Simulation summary

| Compound | Space group | Case | experimental value | Theory | Result |
|---|---|---|---|---|---|
| WNiO4 | P2/c | - | - | PBEsol+U | frequency of the most intense IR-active phonon 730 cm-1; highest infrared intensity among the vibrational modes 1376 km/mol; combined IR intensity of all vibrational modes 6176 km/mol; largest ωLO among the polar modes 885 cm-1 |
| WFr3F8 | I-42m | - | - | r²SCAN+U | magnetic moment per atom 0.08 μ_B/atom |
| HgAg4Ge2S7 | Cc | Sr_Ag, at (0, 0.11, 0), Wyckoff 4a | - | r²SCAN with HSE06 band edges | (0/+) defect level above the top of the valence band 1.61 eV; (0/+) defect level below the bottom of the conduction band 0.01 eV |
| SnPt4Ba2Ge3 | P-4m2 | - | - | r2SCAN meta-GGA | Fermi-level DOS projected onto Ba 5d orbitals (per eV per Ba atom) 0.45; Fermi-level DOS projected onto Pt 5d orbitals (per eV per Pt atom) 0.31; Fermi-level DOS projected onto Sn 5s orbitals (per eV per Sn atom) 0.044; Fermi-level DOS projected onto Sn 5p orbitals (per eV per Sn atom) 0.45; Fermi-level DOS projected onto Ge 4s orbitals (per eV per Ge atom) 0.051; Fermi-level DOS projected onto Ge 4p orbitals (per eV per Ge atom) 0.51 |
| LiCu2MnCl6 | C2/c | - | - | r²SCAN+U | plasma frequency 0.67 eV; √⟨v_F²⟩ 1.47 ×10⁵ m/s; ρλ 180 ×10⁻¹⁶ Ω m²; min. plasma freq. 0.16 eV; highest plasma frequency ωp in any direction 1.13 eV; ρλ product along the best axis 64.6 ×10⁻¹⁶ Ω m² |
| YAuO2 | C2/m | same cell size and shape as AuBiO2 | - | DFT (PBEsol) | conduction-band effective mass 0.44 m_0 |
| SnPb2At6 | C2/m | - | - | r²SCAN+rVV10 | energy above hull (E_hull) 0.0 meV per atom; density 7.53 g/cm³; formation energy E_f calculated with spin–orbit coupling (SOC) -0.375 eV per atom |
| PdSrP | I41md | under uniaxial strain of -0.5% in the [100] direction | - | MACE-MPA-0 (machine-learned potential) | minimum optical phonon frequency ω_min at the Γ point (imaginary modes negative) 80.93 cm-1 |
| CaB2S3O13 | P21/m | - | - | r2SCAN meta-GGA | B0 44 GPa |
| Zn2HgCd2Te5 | R3m | - | - | HSE06 hybrid DFT | calculated band gap 1.10 eV |
| TcZrSc2 | Cmcm | - | - | r2SCAN meta-GGA | B0 88 GPa |
| C12H12IN3O | P-1 | - | - | r²SCAN+rVV10 | energy above hull (E_hull) 248 meV per atom; E_coh per atom 4.87 eV per atom; density 1.94 g/cm³; formation energy E_f calculated with spin–orbit coupling (SOC) -0.068 eV per atom |
| dolomite-type BaSnB2O6 | - | - | - | r2SCAN meta-GGA | density 4.80 g/cm³; decomposition energy (negative if stable) -21 meV per atom; E_coh per atom 6.05 eV per atom |
| Ca2GeTe3 | Immm | - | - | r²SCAN+rVV10 shifted to the HSE06 gap | direct absorption onset at α = 10 μm⁻¹ 1.62 eV; α_dir(589 nm) 32 per μm; ideal solar cell efficiency for a 0.5 μm thick absorber with direct absorption only 30.6 % |
| Ta3La2O8S2 | Pnnm | Vac_Ta, site multiplicity 4, Wyckoff letter e, coordinates 0 0 0.29 | - | HSE06 hybrid DFT | (0/+) defect level above the top of the valence band 0.48 eV; (0/+) defect level below the bottom of the conduction band 1.32 eV; (3−/2−) defect level above the top of the valence band 1.17 eV; (3−/2−) defect level below the bottom of the conduction band 0.63 eV |
| PtNiF6 | R-3 | biaxial ε∥ = -1.5%, (10-10) plane | - | HSE06 hybrid DFT | minimum optical phonon frequency ω_min at the Γ point (imaginary modes negative) 143.1 cm-1 |
| KRbSiTe3 | P-1 | - | - | r²SCAN+rVV10 | shortest Si–Te distance 2.47 Å; shortest K–Te distance 3.47 Å; shortest Rb–Te distance 3.59 Å |
| NiNa2KO2 | I4/mmm | - | - | HSE06 hybrid DFT | maximum magnitude of the atomic-sphere moment μ(Ni) 0.89 Bohr magnetons |
| SnY3Se2 | Immm | - | - | r²SCAN+rVV10 | ratio of absorption cross-section to particle volume for a small sphere suspended in water at wavelengths of 400 to 700 nm 16 μm²/μm³; ratio of absorption cross-section to particle volume for a small sphere suspended in water at wavelengths of 700 to 1350 nm 12 μm²/μm³ |
| LiSrGa2AlN4 | P42/m | - | - | r²SCAN+rVV10 | heat of formation -0.97 eV per atom |
| SnNiY2Se6 | P21/c | - | - | r2SCAN meta-GGA | heat of formation -1.23 eV per atom |
| Al2Ga3N4P | R3m | - | - | r2SCAN meta-GGA | average volume per atom 12.5 A^3/atom |
| GdAtBr2 | C2/m | - | - | r²SCAN+rVV10 | layer height h from lowest to highest nucleus 3.72 Å; d_interlayer (bulk) 6.67 Å; minimum interatomic separation between neighbouring layers 3.93 Å |
| Heusler Ni2TiGa | Fm-3m | - | a = 5.88 Å (diffraction) | PBE0 | a-axis lattice constant 5.832 Å |